formula & symmetry & case & functional & remark & result & observed \\
\hline
LiScSeS & #160 & - & r²SCAN & - & hole mass (in the ab plane) 0.44 m_e; hole mass (along c) 3.9 m_e & - \\
CdSiN2 & #122 & at 15 GPa & r²SCAN & - & lattice constant a 4.719 Å; lattice constant c 7.893 Å; density 6.367 g/cm³; mean distance to the nearest neighbour 1.841 Å; shortest distance from N to its first shell of neighbours 1.715 Å; longest distance from N to its first shell of neighbours 1.715 Å & - \\
CaCu3Ga2Nb2O12 & #201 & - & HSE06 & - & calculated least direct gap 3.62 eV & - \\
Ir2Pt & #164 & - & Eliashberg theory (on r2SCAN's linear response, with PBEsol's spin-orbit correction) & - & Sommerfeld coefficient γ in r2SCAN, with any correction for spin-orbit coupling 11.53 mJ/(mol K²); superconducting temperature by anisotropic Eliashberg theory in r2SCAN, with any correction for spin-orbit coupling 1.2 K; electron-phonon coupling λ 0.49; superconducting temperature by isotropic Eliashberg theory 1.1 K; London penetration depth without defects in r2SCAN, with any correction for spin-orbit coupling 32 nm; coherence length without defects in r2SCAN, with any correction for spin-orbit coupling 456 nm & - \\
CuHgUI6 & #5 & - & r2SCAN+rVV10 & - & volume 37.5 Å³/atom & - \\
La8NTe3S3 & #166 & - & r2SCAN+rVV10 & - & bulk modulus 63 GPa & - \\
CuCd2(AsO4)2 & #2 & - & r²SCAN & - & electron mass (along a) 11 m_e & - \\
rock salt-structured HfC(001)/Au(001) interface & - & - & r2SCAN+rVV10 & - & work of separation 1.95 J/m²; work of adhesion (at most twice the metal's surface energy) 1.95 J/m²; contact angle 66.4 degrees; spacing 2.39 Å & - \\
Ho6NpO12 & #148 & - & r²SCAN & - & net moment without 4f moments 1 μB per formula unit; magnetisation without 4f moments 0.045 T & - \\
Zr2Ta2WC5 & #12 & neutral vacant Zr site, 30-atom cell & HSE06 & - & density of states within about 0.4 eV of the Fermi level 0.212 states/eV per atom & - \\
Cd3Cu3S2Se4 & #164 & - & PBEsol & - & density 6.886 g/cm³; mean distance to the nearest neighbour 2.579 Å; lattice constant a 3.728 Å; lattice constant c 18.19 Å; mean distance from the Cu site to its 6 nearest neighbours 2.549 Å & - \\
KAgF3 & Pnma & - & r²SCAN & - & rms displacement at 298 K (K, a) 0.157 Å; rms displacement at 298 K (K, b) 0.145 Å; rms displacement at 298 K (K, c) 0.150 Å; rms displacement at 298 K (Ag, a) 0.104 Å; rms displacement at 298 K (Ag, b) 0.094 Å; rms displacement at 298 K (Ag, c) 0.101 Å & - \\
ScSbO4 & #14 & - & r²SCAN & - & density 5.40 g/cm³; energy above competing phases -85 meV/atom; cohesive energy 5.55 eV/atom & - \\
CdGaAlTeS3 & #1 & - & r2SCAN+rVV10 & - & hole mass (at 9° from [11−1]) 0.63 m_e; hole mass (at 20° from the normal to the ac plane) 1.3 m_e; hole mass (at 13° from [101]) 4.6 m_e & - \\
Hf6Al2N & Fm-3m & - & r²SCAN & - & volume 18.5 Å³/atom & - \\
Na2YbCdSb2 & Pmc21 & - & r2SCAN+rVV10 & - & field gradient Vzz (Cd) 5.43 ×10²¹ V/m²; field gradient's asymmetry (Cd) 0.74 & - \\
TaVS & #14 & - & r²SCAN & - & states at the Fermi level 0.51 per eV per atom & - \\
CuAsSe2 & #8 & - & r2SCAN+rVV10 & - & absorption of a small sphere in water (400 to 700 nm) 8.9 μm²/μm³; absorption of a small sphere in water (700 to 1350 nm) 2.3 μm²/μm³ & - \\
Tm-124 (Ba2TmCu4O8) & - & - & r²SCAN & - & net moment without 4f moments 0.00 μB per formula unit & - \\
HgZnS2 & I-42d & - & r2SCAN + SOC & The undoped crystal's own electrons and holes change the coefficient by 10 μV/K or more up to 10¹⁸ per cm³ at 900 K, and the second set's often at heavier doping and lower temperature too. Those values hang on the gap, and on giving electrons and holes the same relaxation time. r2SCAN usually makes a gap too narrow. HSE06 gives these bands a gap of 1.62 eV & undoped carriers of each sign (600 K) 1.6e+15 per cm³; undoped carriers of each sign (900 K) 8e+16 per cm³ & - \\
PtIn6Si2O9 & Fm-3m & holes & HSE06 + SOC & - & highest power factor over relaxation time (300 K) 16 ×10¹⁰ W/(m K² s); highest power factor over relaxation time (600 K) 15 ×10¹⁰ W/(m K² s); highest power factor over relaxation time (900 K) 16 ×10¹⁰ W/(m K² s) & - \\
Sr2Ir2GaGe & #99 & - & optB86b-vdW & - & formation energy -0.57 eV/atom & - \\
Ti10Al3Sb3 & #189 & - & r²SCAN & - & nearest neighbours (Ti–Ti) 2.55 Å; nearest neighbours (Ti–Al) 2.69 Å; nearest neighbours (Ti–Sb) 2.74 Å & - \\
SrCaIrGa & #160 & - & r2SCAN+rVV10 & - & bulk modulus 33 GPa & - \\
C4H5LiO6 & #4 & - & r²SCAN & - & powder d 0.32 pm/V; largest d with pump and harmonic polarised alike 0.57 pm/V; Miller ratio 0.130 pm/V & - \\
CaPbBi2O6 & #146 & - & r²SCAN & - & energy above hull 29 meV/atom; cohesive energy 4.25 eV/atom; density 8.12 g/cm³; formation energy with spin-orbit coupling -1.480 eV/atom & - \\
NaScPo2 & R-3m & - & r2SCAN + SOC & - & r2SCAN gap with the coupling 0.00 eV & - \\
NaClO3 & #198 & - & rev-vdW-DF2 & - & elastic constant C33 56.7 GPa; elastic constant C44 13.0 GPa; elastic constant C66 13.0 GPa & C44 11.56 GPa (single crystal) \\
Y3GaO6 & #36 & - & HSEsol & - & calculated smallest direct gap 5.479 eV & band gap 5.49 eV (powder, UV-visible absorption) \\
Y2Ni4IrAs3 & #115 & - & r²SCAN & - & plasma frequency 3.33 eV; rms Fermi velocity 2.92 ×10⁵ m/s; resistivity times mean free path 14.5 ×10⁻¹⁶ Ω m²; lowest plasma frequency 1.31 eV; highest plasma frequency 3.97 eV; resistivity times mean free path along best axis 10.6 ×10⁻¹⁶ Ω m² & - \\
CsCu4Se3 & #123 & - & r²SCAN & - & spin polarisation of the current, negative for the minority spin 0.00 %; lowest plasma frequency of any direction 0.89 eV; highest plasma frequency of any direction 2.49 eV; resistivity times mean free path 33.4 10⁻¹⁶ Ω m²; resistivity times mean free path, along the best axis 24.3 10⁻¹⁶ Ω m²; resistivity times mean free path, along the worst axis 131.2 10⁻¹⁶ Ω m² & - \\
c-BN(110)–YGa interface & - & - & r²SCAN & - & interface energy 3.12 J/m² & - \\